DFT results

Compound  Symmetry  Method  Remark  Result  experiment
Ti7Te  Fm-3m  PBEsol+DMFT  -  γel 32.328 mJ/(mol K²)  -
V2Ni3Ge  P6_3/mmc  DFT-r2SCAN  -  energy above hull (E_hull) 34 meV/atom; E_coh per atom 4.81 eV per atom; N(EF) 0.48 per eV per atom; bare electronic specific heat coefficient γ 6.78 mJ/(mol K²); calculated density 8.01 g/cm3  -
Ti3Au4Al  I4/mmm  DFT-r2SCAN  -  energy above hull (E_hull) 58 meV/atom; E_coh per atom 4.37 eV per atom; N(EF) 0.43 per eV per atom; bare electronic specific heat coefficient γ 8.00 mJ/(mol K²); calculated density 11.83 g/cm3; ΔEf with SOC -0.486 eV per atom  -
NbAuZnAl  Pmmm  DFT-r2SCAN  -  energy above hull (E_hull) 58 meV/atom; E_coh per atom 4.05 eV per atom; N(EF) 0.47 per eV per atom; bare electronic specific heat coefficient γ 4.44 mJ/(mol K²); calculated density 9.94 g/cm3; ΔEf with SOC -0.335 eV per atom  -
ordered Ti2Te2.5S0.5  C2/m  DFT-r2SCAN  -  energy above hull (E_hull) 78 meV/atom; E_coh per atom 4.24 eV per atom; N(EF) 0.39 per eV per atom; bare electronic specific heat coefficient γ 4.65 mJ/(mol K²); calculated density 6.07 g/cm3; ΔEf with SOC -0.929 eV per atom  -
HoAl3  Pm-3m  DFT-r2SCAN  -  energy above hull (E_hull) 7 meV/atom; N(EF) 0.27 per eV per atom; bare electronic specific heat coefficient γ 2.56 mJ/(mol K²); calculated density 5.44 g/cm3  density 5.324 g/cm³ (cubic, X-ray density)
Mg6AuIn3  P2_1/m  DFT-r2SCAN  -  energy above hull (E_hull) 36 meV/atom; E_coh per atom 2.31 eV per atom; N(EF) 0.35 per eV per atom; bare electronic specific heat coefficient γ 8.2 mJ/(mol K²); calculated density 5.30 g/cm3; ΔEf with SOC -0.226 eV per atom  -
AgSe6Cl2  P-1  r2SCAN+rVV10  -  energy above hull (E_hull) 29 meV/atom; E_coh per atom 2.64 eV per atom; N(EF) 0.10 per eV per atom; bare electronic specific heat coefficient γ 2.16 mJ/(mol K²); calculated density 4.76 g/cm3  -
TiVC  Pnma  DFT-r2SCAN  -  energy above hull (E_hull) 66 meV/atom; E_coh per atom 6.29 eV per atom; N(EF) 0.50 per eV per atom; bare electronic specific heat coefficient γ 3.57 mJ/(mol K²); calculated density 5.15 g/cm3  -
Fe14NiIr  Cmmm  DFT-r2SCAN  -  energy above hull (E_hull) 8 meV/atom; E_coh per atom 4.88 eV per atom; N(EF) 0.48 per eV per atom; bare electronic specific heat coefficient γ 17.9 mJ/(mol K²); calculated density 8.97 g/cm3; ΔEf with SOC -0.063 eV per atom  -
SrCrAsO6  P312  r2SCAN+U  -  vibrational entropy at 50 K 12.6 J/(mol K); vibrational entropy at 100 K 42.3 J/(mol K); vibrational entropy at 200 K 106.2 J/(mol K); vibrational entropy at 298 K 163.8 J/(mol K); vibrational entropy at 600 K 294.3 J/(mol K); vibrational entropy at 1000 K 402.3 J/(mol K)  -
Sr2MgCu4Ge3  P-4m2  DFT-r2SCAN  -  energy above hull (E_hull) 75 meV/atom; E_coh per atom 3.58 eV per atom; N(EF) 0.40 per eV per atom; bare electronic specific heat coefficient γ 9.4 mJ/(mol K²); calculated density 5.91 g/cm3  -
Sr2Ge (distrontium germanide)  Fm-3m  DFT-r2SCAN  -  Cv(50 K) 38.7 J/(mol K); Cv(100 K) 62.1 J/(mol K); Cv(200 K) 71.4 J/(mol K); Cv(298 K) 73.2 J/(mol K); Cv(600 K) 74.4 J/(mol K); Cv(1000 K) 74.7 J/(mol K)  -
YPd4Sn  C2/m  DFT-r2SCAN  -  energy above hull (E_hull) 94 meV/atom; E_coh per atom 4.64 eV per atom; N(EF) 0.37 per eV per atom; bare electronic specific heat coefficient γ 5.22 mJ/(mol K²); calculated density 9.91 g/cm3; ΔEf with SOC -0.672 eV per atom  -
La8FeCo2  C2/m  DFT-r2SCAN  -  energy above hull (E_hull) 178 meV/atom; E_coh per atom 4.03 eV per atom; N(EF) 0.94 per eV per atom; bare electronic specific heat coefficient γ 24.4 mJ/(mol K²); calculated density 6.13 g/cm3  -
rhombohedral nickel subsulfide (Ni3S2)  -  PBEsol+DMFT  -  γel 7.725 mJ/(mol K²)  Sommerfeld coefficient 8.1 mJ/(mol K²) (at low temperatures, by heat-pulse calorimetry)
Ti2Co3Al2  R3m  PBEsol+DMFT  -  γel 40.866 mJ/(mol K²)  -
amorphous Ni59Al22Nb12W7  -  DFT-r2SCAN  a learned potential made the glass; some cells are partly ordered  N(EF) 0.69 per eV per atom; unrenormalised electronic heat capacity coefficient 1.9 ×10⁻⁴ k_B/K per atom  -
Pd3PtGe4  Pm  DFT-r2SCAN  -  energy above hull (E_hull) 0.0 meV/atom; E_coh per atom 4.63 eV per atom; N(EF) 0.26 per eV per atom; bare electronic specific heat coefficient γ 4.96 mJ/(mol K²); calculated density 10.3 g/cm3; ΔEf with SOC -0.431 eV per atom  -
AgAu3Sn3  R-3  DFT-r2SCAN  -  energy above hull (E_hull) 59 meV/atom; E_coh per atom 3.33 eV per atom; N(EF) 0.34 per eV per atom; bare electronic specific heat coefficient γ 5.60 mJ/(mol K²); calculated density 10.58 g/cm3; ΔEf with SOC -0.056 eV per atom  -
LaCeCuS4  P2_1/m  DFT-r2SCAN  -  energy above hull (E_hull) 32 meV/atom; E_coh per atom 5.22 eV per atom; N(EF) 0.34 per eV per atom; bare electronic specific heat coefficient γ 5.60 mJ/(mol K²); calculated density 5.15 g/cm3  -
Ru2CoAl3  P-3m1  PBEsol+DMFT  -  γel 12.642 mJ/(mol K²)  -
KYbP3O9  P-6c2  DFT-r2SCAN  -  energy above hull (E_hull) 59 meV/atom; E_coh per atom 5.35 eV per atom; N(EF) 0.20 per eV per atom; bare electronic specific heat coefficient γ 6.7 mJ/(mol K²); calculated density 3.52 g/cm3; ΔEf with SOC -2.584 eV per atom  -
TiVMoSnS8  P2/m  PBEsol+DMFT  -  γel 39.48 mJ/(mol K²)  -